Calculated properties

- K4Pu3ZrO12 (No. 229): r²SCAN volume per atom 15.0 Å³ per atom
- ZrRhGe (No. 62): r²SCAN volume per atom 16.7 Å³ per atom
- L12-ordered Fe3Pt: r²SCAN volume per atom 13.1 Å³ per atom; vs measured: volume = 14.49 Å³/atom (diffraction)
- Ba2LaNbO6 (R-3): r²SCAN volume per atom 16.2 Å³ per atom; vs measured: Ba2LaNbO6 (C2/m): volume = 15.61 Å³/atom (300 K, diffraction)
- NaTlCaBr4 (No. 74): r2SCAN+rVV10 volume per atom 33.3 Å³ per atom
- ZnPtSn (No. 216): MS-PBEl volume per atom 19.4 Å³ per atom
- Sc2PbGe (No. 6): PBEsol volume per atom 21.6 Å³ per atom
- Ba2Hf3O8 (No. 12): r²SCAN volume per atom 16.4 Å³ per atom
- Ga2Al2PSb3 (No. 160): r²SCAN volume per atom 27.0 Å³ per atom
- KTl2BrF2 (No. 11): r2SCAN+rVV10 volume per atom 25.2 Å³ per atom
- KCu3SSe (P3m1): PBEsol volume per atom 23.6 Å³ per atom
- BaAuIn4 (No. 63): r²SCAN volume per atom 26.9 Å³ per atom